DFT results

Li3PS4 (space group Pmn21) was studied in r2SCAN, where its single-crystal elastic constant C44 equals 13.5 GPa, its single-crystal elastic constant C55 equals 16.7 GPa and its single-crystal elastic constant C66 equals 14.9 GPa.
Within r2SCAN+D3(BJ), SO2 (space group P42/mnm) is found to have a V/N of 10.2 Å³ per atom. As measured, SO2 (Aea2) has a volume of 18.45 Å³/atom (143 K, diffraction).
Within r2SCAN, Mn3Fe2Ge3 (space group P63/mcm) is found to have a Ge 4p electron count per atom (filled states) of 3.3 and a germanium 4p band centre (filled states only, Fermi level at zero) of -4.44 eV.
Within r2SCAN, Mo6PtGa (space group Pm-3) is found to have an elastic shear modulus of 124 GPa, a Young's modulus of 321 GPa, a Poisson's ratio σ of 0.30, a crystal density of 11.4 g/cc, a bulk modulus −V(∂P/∂V) of 264 GPa and a universal anisotropy of 0.45.
Li2CoSi2O6 (space group Fdd2) was studied in r2SCAN+U, where its magnetic transition temperature (MFA) equals 6.1 K and its Weiss temperature equals -6.0 K.
Cd3In (space group Pm-3m) was studied in r2SCAN, where its electric field gradient (EFG) Vzz at cadmium nuclei equals 0.48 ×10²¹ V/m², its ηQ(Cd) equals 0.00 and its electric field gradient (EFG) Vzz at indium nuclei equals 0.00 ×10²¹ V/m².
Within r2SCAN+rVV10, ML SnS in contact with TaSe2 is found to have a Wad (unrelaxed) of 0.391 J/m^2, an interlayer distance of 3.08 angstrom, a work function Φ of the contact of 5.59 eV and a vacuum level shift on adding the 2D layer of -0.657 eV.
Ti8FeAu3 (space group P4/mmm) was studied in r2SCAN, where its number of electrons outside the atoms per formula unit equals 0.63.